DFT results

Calculations on cubic Ba2O6VW [Fm-3m, cubic] with r2SCAN+U yield a volume of 13 Å³ per atom.
With r2SCAN+D3(BJ), we obtain for zinc-blende SeZn [F-43m, cubic] a volume of 22 Å³ per atom. In experiments on it, the volume is 22.55 Å³/atom (diffraction).
With DFT (r2SCAN), we obtain for K3Mn2P2F [P4/nmm] a volume of 22 Å³ per atom.
Calculations on orthorhombic GeNiSr [Pnma, orthorhombic] with DFT (r2SCAN) yield a volume of 23 Å³ per atom. Experimentally, it has a volume of 22.71 Å³/atom (293 K, diffraction).
With EAM (force field), we obtain for tetragonal TaW3 [P4/mmm, tetragonal] a volume of 16 Å³ per atom.
With DFT (PBE), we obtain for hexagonal BaMn2O6Pb [P63/mmc, hexagonal] a volume of 13 Å³ per atom.
Calculations on trigonal Cl2O6TcV2 [P-3m1, trigonal] with r2SCAN+rVV10 yield a volume of 16 Å³ per atom.
With PW91, we obtain for tetragonal Cd3V [I4/mmm, tetragonal] a volume of 20 Å³ per atom.